{"compound": "Hg3SeTe2", "space_group": "I-4m2", "system": "ε_[100] = -0.75%, uniaxial", "method": "Stillinger-Weber (force field)", "cell volume per atom [Å3/atom]": 31.7}
{"compound": "Ga2Te2S", "space_group": "Imm2", "method": "r²SCAN+rVV10 and r²SCAN", "electron–LO-phonon coupling constant α_e": 0.498, "electron-polaron binding energy E_b [meV]": 13, "e⁻ polaron eff. mass [m_e]": 0.34, "Fröhlich polaron coupling constant for holes": 0.630, "E_bind of the hole polaron [meV]": 18, "hole-polaron mass m_pol [m_e]": 0.58}
{"compound": "Ba2Cd", "space_group": "I4/mmm", "system": "(110) surface, 17.8 Å film", "method": "r²SCAN+SOC", "calculated bandgap [eV]": 0.00}
{"compound": "Ce4OS4Cl2", "space_group": "Cmc21", "method": "r2SCAN meta-GGA", "remark": "One compound that might be among its lowest competing phases, Ce10OS14 (from the Materials Project, space group I4_1/acd, with 100 atoms in its primitive cell), went uncalculated, so the energy above the hull may be too low", "hull distance [meV per atom]": 20}
{"compound": "AgGaGeSe4", "space_group": "I-4", "system": "n-type carriers", "method": "r²SCAN + SOC", "Seebeck coefficient α for a doping density of 1e+18/cm³ at 300 K [uV/K]": -282, "Seebeck coefficient α for a doping density of 1e+19/cm³ at 300 K [uV/K]": -114, "Seebeck coefficient α for a doping density of 1e+20/cm³ at 300 K [uV/K]": -47}
{"compound": "Cs2Si2Te2Se3", "space_group": "P213", "system": "temperature: 300", "method": "r²SCAN+rVV10", "largest eigenvalue of κ_lat (r2SCAN, phonon BTE, T = 300 K) [W/(m K)]": 0.19, "lattice contribution to the thermal conductivity at 300 K (directional average, single isotope per element, r2SCAN + BTE) [W/(m K)]": 0.19, "fractional four-phonon contribution to the inverse lifetime of heat-carrying phonons at 300 K from Boltzmann transport theory at the r2SCAN level [%]": 13.5, "r2SCAN BTE mean free path Λ_50 at 50% thermal conductivity accumulation at 300 K [nm]": 8.6, "lattice thermal conductivity along the a axis at 300 K from the Boltzmann transport equation with r2SCAN [W/(m K)]": 0.19, "r2SCAN lattice thermal conductivity κ_L in the b direction at 300 K from the phonon Boltzmann equation [W/(m K)]": 0.19}
{"compound": "C6H8O4Zn", "space_group": "P-1", "system": "electrons", "method": "HSE06 + SOC", "peak thermoelectric power factor per relaxation time at 300 K [×10¹⁰ W/(m K² s)]": 7.8, "peak thermoelectric power factor per relaxation time at 600 K [×10¹⁰ W/(m K² s)]": 11, "peak thermoelectric power factor per relaxation time at 900 K [×10¹⁰ W/(m K² s)]": 12}
{"compound": "KCu2VBr8", "space_group": "P-1", "method": "r²SCAN+rVV10", "distance between the nearest copper and bromine atoms [Å]": 2.37, "distance between the nearest vanadium and bromine atoms [Å]": 2.40, "distance between the nearest potassium and bromine atoms [Å]": 3.25}
{"compound": "wurtzite GaN", "system": "diffusion of interstitial Cu, charge state +1", "method": "CCSD(T) embedded in RPA+", "remark": "this method missed its lab check", "migration energy barrier E_m within the (0 0 1) plane [eV]": 0.80}
{"compound": "MgPd3In3", "space_group": "R-3m", "system": "Ga incorporated on the In sublattice (Ga_In), substituted fraction x = 1/12", "method": "rev-vdW-DF2", "remark": "doubtful: it includes the strain energy of another functional's geometry", "substitution energy E_sub [eV]": -0.04}
{"compound": "C2H10F10N2Np2", "space_group": "C2/c", "method": "r²SCAN+rVV10", "EFG tensor eigenvalue V_zz for N [×10²¹ V/m²]": 2.46, "EFG asymmetry (N)": 0.24, "unsigned quadrupole coupling constant (QCC) of N [MHz]": 1.22, "highest zero-field quadrupole resonance frequency of the N nuclei [MHz]": 0.986, "EFG tensor eigenvalue V_zz for C [×10²¹ V/m²]": 3.62, "EFG asymmetry (C)": 0.37}
{"compound": "Hf2CrB6", "space_group": "P6/mmm", "method": "r2SCAN meta-GGA", "real dielectric function ε_1(633 nm)": 4.5, "ε_2 at 633 nm": 15}
{"compound": "RbZnBP2O8", "space_group": "P-1", "system": "n-type carriers", "method": "r²SCAN + SOC", "peak thermoelectric power factor per relaxation time at 300 K [×10¹⁰ W/(m K² s)]": 3.1, "peak thermoelectric power factor per relaxation time at 600 K [×10¹⁰ W/(m K² s)]": 8.6, "peak thermoelectric power factor per relaxation time at 900 K [×10¹⁰ W/(m K² s)]": 15}
{"compound": "Cu2MgSiSe2S2", "space_group": "C2", "method": "r2SCAN meta-GGA", "cell volume per atom [Å3/atom]": 20.2}
{"compound": "Tl(0001) deposited on Ti5Si3(10-10)", "method": "r²SCAN+rVV10", "work of separation W_sep [J m⁻²]": 2.24, "minimum interfacial distance [Å]": 2.79, "work function difference (Tl minus Ti5Si3) [eV]": 0.0624}
{"compound": "Ti2Mo8AlNi", "space_group": "P-1", "system": "under 9 GPa pressure", "method": "HISS", "calculated bandgap [eV]": 0.00}